[HSE] Ga4PAs2Sb (P-4m2): calculated maximum gap around the Fermi energy = 1.161 eV, calculated ε(lowest unoccupied) − ε(highest occupied) = 1.161 eV
[HSE] ordered CdS0.25Te0.75 (Amm2), Bi dopant on a Te site (site 2 of 2), 1 in every 12 substituted: calculated maximum gap around the Fermi energy = 0.366 eV
[DSH] α-Zn3V2O8: calculated maximum gap around the Fermi energy = 5.654 eV, calculated ε(lowest unoccupied) − ε(highest occupied) = 5.654 eV; vs measured: band gap 2.96 eV (powder, UV-vis absorption edge with integrating sphere)
[r²SCAN] BaBiSe3 (P-1), Te dopant on a Se site (5-fold site), 1 in every 18 substituted: calculated maximum gap around the Fermi energy = 1.269 eV, calculated ε(lowest unoccupied) − ε(highest occupied) = 1.269 eV; vs measured: undoped BaBiSe3 (orthorhombic BaBiSe3 type, P212121): band gap 0.9 eV (powder, 300 K, diffuse reflectance)
[r2SCAN0] KTlTe2 (I4/mcm): calculated maximum gap around the Fermi energy = 1.654 eV, calculated ε(lowest unoccupied) − ε(highest occupied) = 1.654 eV
[r²SCAN] ordered Sc0.75In0.125Al0.125N (P-42m), neutral vacant Sc site (site 3 of 3), 32 atoms per supercell: calculated maximum gap around the Fermi energy = 2.324 eV, calculated ε(lowest unoccupied) − ε(highest occupied) = 0.000 eV
[GGA-PBEsol] MgAl2O4 (I41/amd), Cr dopant on an Al site, 1 in every 8 substituted: calculated maximum gap around the Fermi energy = 2.281 eV, calculated ε(lowest unoccupied) − ε(highest occupied) = 2.281 eV
[HSE] ordered BeSiP1.5As0.5 (C2), Sn dopant on a Si site, 1 in every 16 substituted: calculated maximum gap around the Fermi energy = 1.635 eV, calculated ε(lowest unoccupied) − ε(highest occupied) = 1.635 eV
[HSE] perovskite BaSnO3: calculated maximum gap around the Fermi energy = 2.616 eV, calculated ε(lowest unoccupied) − ε(highest occupied) = 2.616 eV; vs measured: band gap 3.1 eV (perovskite)
[HSE] Rb4HfTe4 (I-42m), S dopant on a Te site, 1 in every 16 substituted: calculated maximum gap around the Fermi energy = 3.148 eV, calculated ε(lowest unoccupied) − ε(highest occupied) = 3.148 eV
[r²SCAN] NaCu2H2Se2O10 (C2/m): calculated maximum gap around the Fermi energy = 1.534 eV, calculated ε(lowest unoccupied) − ε(highest occupied) = 0.000 eV
[HSE] FrRb4H5 (Immm): calculated maximum gap around the Fermi energy = 3.516 eV, calculated ε(lowest unoccupied) − ε(highest occupied) = 3.516 eV